Calculated properties

DFT-LDA gives GeCu2O4 (No. 15) a largest on-site spin moment of 0.000 μB. Experiment gives GeCu2O4 (I41/amd) an ordered moment of 0.89 μB (for Cu, 2 K, neutron powder diffraction).

HISS predicts that the ScVO3(11-20) surface (No. 148) (10.3 Å film) has a largest on-site spin moment of 2.093 μB.

HSE06 hybrid DFT gives TiMnCrO6 (No. 149) (remark: not the ground state) a largest on-site spin moment of 2.908 μB.

PBEsol+SOC predicts that brannerite UTi2O6 has a largest on-site spin moment of 1.316 μB and a magnitude of the largest atomic orbital magnetic moment of 2.258 μB.

r2SCAN meta-GGA gives Pd4Al7Co (Immm) (close pair) a largest on-site spin moment of 2.041 μB.

BLYP+U gives LaCmCl6 (P-6) a largest on-site spin moment of 6.859 μB.

MN15-L gives NiCu3 (No. 221) (on the lattice of NiPt3) a largest on-site spin moment of 0.139 μB.

AM05 gives TiVO3 (No. 161) a largest on-site spin moment of 1.857 μB.

HISS predicts that NpO2F2 (No. 166) (+3% uniaxial strain along [11-20]) has a largest on-site spin moment of 0.822 μB.

PBE+U predicts that K2Ta4V2O13 (No. 12) has a largest on-site spin moment of 2.620 μB.

r2SCAN meta-GGA gives orthorhombic GdScO3 a largest on-site spin moment of 6.850 μB.

SCAN+rVV10 gives MnGeO2 (Cmc21) a largest on-site spin moment of 4.378 μB.

HISS gives LiY2RuO6 (No. 14) (remark: not the ground state; doubtful: differences from other cells or methods may come from unequal k-meshes, smearings or other settings) a largest on-site spin moment of 1.939 μB.

HSE06 hybrid DFT predicts that SrCuCrS3 (No. 11) (spins 90° spiral) has a largest on-site spin moment of 2.936 μB.

MS2 predicts that MnNiPdS6 (No. 149) (remark: not the ground state) has a largest on-site spin moment of 2.814 μB.

DFT-LDA predicts that PbMoF6 (No. 149) (-3% uniaxial strain along [0001]) has a largest on-site spin moment of 1.626 μB.

vdW-DF2 gives Mg2MnIBr5 (No. 8) (spins ferromagnetic) a largest on-site spin moment of 4.456 μB.

HSE06 hybrid DFT predicts that K2RbErI6 (R3) has a largest on-site spin moment of 2.963 μB.

DFT-LDA gives La6Mn2InGaS14 (P3) (spins ferromagnetic) a largest on-site spin moment of 4.548 μB.

mBEEF gives OsBr4 (No. 65) a largest on-site spin moment of 1.385 μB.

r2SCAN meta-GGA gives MoVSe4 (No. 187) a largest on-site spin moment of 1.117 μB.

M06-SX gives Y2CoAuO6 (R-3) (remark: doubtful) a largest on-site spin moment of 0.891 μB.

AM05+U gives Cs2NiF5 (No. 123) (-3.6% uniaxial strain along [001]) a largest on-site spin moment of 2.293 μB.

CAM-B3LYP gives Cd2Mn2SSe3 (No. 1) (+2.4% uniaxial strain along [001]) a largest on-site spin moment of 4.483 μB.